Computed values

## F-43m BeTe(110) on P-4m2 AlInP2(100) [zincblende (110)], fit 2
r2SCAN+rVV10 results
work of separation: 1.68 J/m^2
minimum atom–atom separation across the interface: 2.14 Å
dipole-induced energy shift at the interface: -0.14 eV

## Ca2PI (#166)
HSE results
theoretical smallest valence-to-conduction band separation at the same k-point: 2.68 eV
theoretical SOC-corrected band gap: 2.31 eV
theoretical SOC-corrected minimum direct gap: 2.68 eV

## MnSn2 (manganese distannide) (#140), -1.2% biaxial strain in the (110) plane
PET-OMat-S (machine-learned potential) results
atomic volume: 19 Å^3/atom
experiment: unstrained MnSn2 (I4/mcm): volume 20.13 Å³/atom (diffraction)

## 4H-SiC (P63mc), Ga on Si's site next to Si on C's site
HSE results
remark: Ga_Si–Si_C can rearrange into a lower defect
(0/-1) level relative to the valence band maximum: 1.42 eV
(0/-1) level's depth below the conduction band minimum: 1.72 eV

## SmMnSi (P4/nmm)
r²SCAN results
samarium 5d occupation number per atom: 2.3
barycentre of the filled part of the Sm 5d band referenced to the Fermi energy: -1.98 eV
manganese 3d occupation number per atom: 5.5
barycentre of the filled part of the Mn 3d band referenced to the Fermi energy: -3.25 eV
silicon 3p occupation number per atom: 3.3
barycentre of the filled part of the Si 3p band referenced to the Fermi energy: -2.60 eV

## C2H8Br3CuNO (#2)
r2SCAN+rVV10 results
average frequency weighted by the N partial VDOS: 709 cm⁻¹
average frequency weighted by the H partial VDOS: 1730 cm⁻¹
average frequency weighted by the Cu partial VDOS: 143 cm⁻¹
average frequency weighted by the C partial VDOS: 821 cm⁻¹
average frequency weighted by the O partial VDOS: 425 cm⁻¹
average frequency weighted by the Br partial VDOS: 101 cm⁻¹

## amorphous Bi0.53Ti0.29La0.18O1.65
r2SCAN+rVV10 results
remark: a learned potential made the glass
density ρ: 7.119 g/cm3
modulus of elasticity in tension: 61.188 GPa
avg. CN of cations: 5.566
average bond length: 2.240 Å
formation energy: -2.405 eV per atom

## Co(SO4)2 (#12), at 300 K
r2SCAN+U+rVV10 results
median speed of heat-carrying phonons: 3.2 km/s